First-principles data

formula; symmetry; case; theory; cell volume per atom [Å^3/atom]; measured
Al₂Mg₂S₂Se₃; P-3m1; -; r2SCAN+rVV10; 22.0; -
Ba₄HfO₁₂RuSn₂; R-3m; -; MACE-MPA-0+D3(BJ) (machine-learned potential); 14.9; -
Al₄CoGd₂Sn₂; I4/mmm; -; DFT (r2SCAN); 20.6; -
CaLaMg₁₇; R3m; -; DFT (r2SCAN); 24.8; -
SrFeIrP2; I-4m2; -; MACE-MPA-0 (machine-learned potential); 17.9; -
La3Y2In; P-1; -; DFT (r2SCAN); 32.6; -
FeGaRh2O6; Pc; -; r2SCAN+U; 10.3; -
FeIr₆Ni; P4/mmm; -; DFT (r2SCAN); 13.6; -
Br₂I₂In₂Pb; C2/m; -; CHGNet 0.3.0 (machine-learned potential); 39.7; -
GeSi4C; Cm; -; DFT (LDA); 16.2; -
ZnCN2; I-42d; -; r2SCAN+rVV10; 12.8; volume 13.16 Å³/atom (293 K, diffraction)
Br₅CsNiRb; Imm2; -; hybrid DFT (HSE06); 37.7; -
Pd₂Si₃; P6₃/mmc; under uniaxial strain of -1.2% in the [0001] direction; rev-vdW-DF2; 16.0; -
CdHg2S3; I-4m2; -; Stillinger-Weber (force field); 25.0; -
beta-V2O5; P21/m; +1.2% uniaxial strain along [100]; DFT (LDA); 10.9; unstrained V2O5 (Pmmn): volume 12.91 Å³/atom (diffraction)
In₃Nb₂Sc; Cmmm; -; PET-MAD-S 1.6 (machine-learned potential); 20.3; -
strontium copper tetrasilicate (SrCuSi₄O₁₀); P4/ncc; -; r2SCAN+U; 13.3; volume 13.23 Å³/atom (diffraction)
K2AgSb; Cmcm; -; DFT (r2SCAN); 34.2; K2AgSb (C2221): volume 33.97 Å³/atom (diffraction)
Sn6As2Te3S; C2/m; -; r2SCAN+rVV10; 27.3; -
TeO3; R-3c; -; DFT-PBEsol; 11.7; volume 11.27 Å³/atom (diffraction)
AlPt₂Zn; I4/mmm; NSP calculation; DFT (r2SCAN); 14.2; -
HfTa2VC3; R3m; -2% biaxial strain in the (0001) plane; DFT (r2SCAN); 11.9; -
Ti3Mn2Al; P4/mmm; -; DFT (r2SCAN); 14.1; -
Mn₂Mo₃Ni₃Pt₂; P4/mmm; (110)-plane biaxial strain: -1%; DFT-PBEsol; 13.1; -
rutile GeO2; P42/mnm; +2% uniaxial strain along [110]; DFT-PBEsol; 9.6; unstrained GeO2 (P42/mnm): volume 9.21 Å³/atom (diffraction)
GaKS₄Si; I-4; -; SevenNet-l3i5 (machine-learned potential); 26.1; -
CuLaSrTe₃; P2₁/m; -; r2SCAN+rVV10; 32.8; -
GaRh₆Sc₅; Immm; -; DFT (r2SCAN); 15.9; -
Li₃N₃U; P-31m; -; hybrid DFT (HSE06); 11.4; -
InK₂Sr; P4/mmm; -; HISS+SOC; 52.1; -
OPPuZn; R-3m; -; DFT (r2SCAN); 17.3; -
Co₃Si₅Ta; Imm2; -; GFN1-xTB (tight binding); 14.2; -